| Compound | Symmetry | System | expt. | Theory | Sommerfeld coefficient [mJ/(mol K²)] |
|---|---|---|---|---|---|
| rhombohedral SrMg<sub>2</sub>Rh | R3m | (11-20) face, thickness t = 6.9 Å | - | PBEsol+DMFT | 6.332 |
| hexagonal Zr<sub>3</sub>CoAl<sub>3</sub>Sn<sub>2</sub> | P-62m | - | - | PBEsol+DMFT | 33.264 |
| AlB2-type CrB2 | P6/mmm | +1.5% biaxial strain in the (0001) plane | CrB2 (P6/mmm): Sommerfeld coefficient 12.99 mJ/(mol K²) (at a low temperature, from the heat capacity, on a single crystal) | PBEsol+DMFT | 11.532 |
| orthorhombic Ta<sub>5</sub>Ru | Cmmm | (010) face, thickness t = 6.8 Å | - | PBEsol+DMFT | 17.508 |